At the r2SCAN+rVV10 level, the ordered Ba0.5Sr0.5As(11-20) surface (P-62m, #189) (half a layer of Sr termination above 2 Ba, from the bulk band edges) shows a conduction band minimum below the vacuum level of 2.15 eV.
At the r2SCAN level, the scandium gallium oxide Sc3GaO (Cmcm, #63) shows an O 2p orbital occupancy per atom of 5.0 and a normalized first moment of the occupied O 2p projected density of states about EF of -6.46 eV.
According to r2SCAN, La4IrAu2 intermetallic (C2/m, #12) has a Drude plasma frequency of 2.68 eV, a root-mean-square Fermi velocity of 3.11 ×10⁵ m/s, a resistivity–mean free path product (ρλ) of 22.8 ×10⁻¹⁶ Ω m², a lowest free-carrier plasma energy of 2.54 eV, a largest intraband plasma frequency of 2.77 eV and a product of bulk resistivity and mean free path (ρ0λ) along the optimal axis of 20.6 ×10⁻¹⁶ Ω m².
At the r2SCANh level, CrO2 (Pnma) shows a theoretical min. direct gap of 0.62 eV, a density of 4.50 g/cc and a decomposition energy (negative if stable) of 69 meV per atom. In experiments on CrO2 (tetragonal, P42/mnm), the density is 4.89 g/cm³ (298 K).
According to r2SCAN, GdRh2B2C (I4/mmm) has a site-resolved magnetic moment (Gd) of 6.97 μ_B, a site-resolved magnetic moment (Rh) of -0.04 μ_B and a site-resolved magnetic moment (C) of -0.04 μ_B.
At the r2SCAN level, Y6As3TeS2 (C2/m) shows a λ at the reflectance dip of 690 nm and a reflectivity at the dip wavelength of 5 %.
According to MACE-MPA-0 (machine-learned potential), ordered Zr0.5Hf0.5O2 (I4_1/a, #88) has a formation energy per atom of -3.59 eV atom⁻¹.
According to r2SCAN, orthorhombic lutetium molybdate has a hole effective mass along the c axis of 28 m₀.
According to HSE06 with spin–orbit coupling, electron carriers in BaSbO2Cl (Cmcm, #63) has a largest ratio of power factor to scattering time at room temperature of 9.6 ×10¹⁰ W/(m K² s), a largest ratio of power factor to scattering time at 600 K of 20 ×10¹⁰ W/(m K² s) and a largest ratio of power factor to scattering time at 900 K of 28 ×10¹⁰ W/(m K² s).
At the r2SCAN level, recoil-free γ-ray resonance absorption by ruthenium-99 in Sc3Mg2Ru intermetallic (P4/mmm, #123) shows a Ru isomer shift relative to Ru metal of -0.02 mm/s, a Ru quadrupole interaction eQV_zz of 0.34 mm/s, a Vzz(Ru) of 4.37 ×10²¹ V/m² and an asymmetry parameter of the electric field gradient at Ru of 0.00.
According to r2SCAN+U, the magnesium vanadium oxide MgV2O4 (I4_1/a, #88) has an average linear CTE at 100 K of 0.6 ppm/K, an average linear CTE at 200 K of 3.4 ppm/K, an average linear CTE at room temperature of 5.2 ppm/K, an average linear CTE at 400 K of 6.1 ppm/K, an average linear CTE at 500 K of 6.6 ppm/K and an average linear CTE at 700 K of 7.1 ppm/K.
At the PBEsol level, ordered Cd0.8Hg0.2Te (Imm2, #44) (remark: without LO-TO splitting) shows a highest phonon wavenumber at q = 0 (without LO–TO splitting) of 154 cm^-1.
According to rigid-ion Morse (force field), CaSnO3 (calcium stannate) (R-3, #148) (-4.5% equibiaxial strain in (0001)) has a V/N of 12.7 Å3/atom. Measurements on unstrained CaSnO3 (R-3) find a volume of 13.29 Å³/atom (diffraction).
At the r2SCAN level, Zr6CN3 (R3, #146) shows a shear modulus μ of 111 GPa, a modulus of elasticity of 280 GPa, a Poisson ratio (ν) of 0.27, a density of 6.79 g/cc, a bulk modulus under hydrostatic loading of 199 GPa and an elastic anisotropy (universal index) of 0.06.
At the r2SCAN level, the rubidium lithium plutonium oxide Rb2Li2PuO6 (R-3m, #166) shows a net spin moment of 0.00 μB/atom.
According to r2SCAN+rVV10, AlAsSe3 (C2/m) has a splitting of the top two valence bands of 0.09 eV.